Computed values

InBAs2 (space group R3m, rhombohedral) (fixed GaBAs2 cell) was studied in GGA-PBEsol, where its electronic DOS in a window of about ±0.2 eV centered on the Fermi energy equals 0.139 states/eV per atom. Li4Mg2ON2 (space group R3m, rhombohedral) was studied in r2SCAN+rVV10, where its calculated Kane energy at the minimum direct band gap equals 0.88 eV. TeSe2 (space group C2) (gap: own, wavelength: 589, thickness: 500) was studied in an independent-particle absorption spectrum (r2SCAN, shifted to r2SCAN+D4's gap), where its calculated blueshift of the optical absorption onset from the electronic band gap equals 0.10 eV, its variation of the optical absorption onset with polarisation equals 0.26 eV, its absorption coefficient at 589 nm equals 39.13 per μm, its photovoltaic efficiency limit for an absorber thickness of 500 nm equals 25.7 %, its index of refraction at 589 nm equals 4.72 and its Δn(589 nm) equals 1.311. Rb2NiPdF6 (space group P4/mmm, tetragonal) was studied in r2SCAN+U, where its average volume per atom equals 15 Å³ per atom. Within HSE, Ra2BiNbO6 (space group R-3, rhombohedral) is found to have a calculated E_g (direct) of 3.37 eV, a D_calc of 8.73 g cm⁻³ and a formation energy with respect to competing phases of 33 meV atom⁻¹. Within r2SCAN+rVV10, CaCuI (space group P-3m1, trigonal) is found to have a smallest principal value of ħω_p of 1.06 eV, a solar absorptance of a flat surface of 64 %, a plasmonic quality factor −ε_1/ε_2 at 633 nm of 0.00 and a spectral reflectance at 633 nm of 36 %. GeZnO2 (space group Pmc2_1, orthorhombic) was studied in GGA-PBEsol, where its static ε_r equals 10. Within r2SCAN+rVV10, K2WBr6 (space group I4/m, tetragonal) is found to have an average volume per atom of 30 Å³ per atom. Within GGA-PBEsol, cristobalite-type BAsO4 (space group I-4) is found to have an average volume per atom of 12 Å³ per atom. In experiments on it, the volume is 11.26 Å³/atom (diffraction). Within r²SCAN, rhombohedral BiI3 is found to have a high-frequency relative permittivity of 6.07. In the lab, BiI3 (R-3) shows an electronic permittivity of 7.1 (in the basal plane). olivine-type Ca2SiS4 was studied in GGA-PBEsol, where its calculated energy gap equals 3.0 eV. LuIrSn (space group P-62m, hexagonal) was studied in r2SCAN+rVV10, where its width of the energy window where the principal components of Re ε differ in sign equals 0.00 eV, its C*_ab equals 9, its color coordinate L* equals 69, its red–green coordinate a* equals 0.00, its b* equals -9 and its smallest principal value of ħω_p equals 3.02 eV. Within PBEsol with the coupling to phonons, AcPtSn (space group P-62m, hexagonal) is found to have an electronic specific heat coefficient γ of 2.40 mJ/(mol K²). Within LDA, Li5Zn2 (space group R-3m) (on the lattice of Li5Sn2) is found to have an electronic DOS in a window of about ±0.2 eV centered on the Fermi energy of 0.458 states/eV per atom. CaBe2Sb2 (space group P-3m1, trigonal) was studied in GW (G0W0@PBE), where its calculated energy gap equals 0.9 eV. Within r2SCAN+D4, Se2Cl2 (space group Pbcn, orthorhombic) is found to have a D_calc of 3.28 g cm⁻³ and a formation energy with respect to competing phases of 36 meV atom⁻¹.